Values from experiment

Q: What band gap has been measured for Al0.15Ga0.85N (P63mc, photoluminescence peak)?
A: 3.7 eV.

Q: What band gap has been measured for NdVO4 (I41/amd, optical absorption)?
A: 3.7 eV.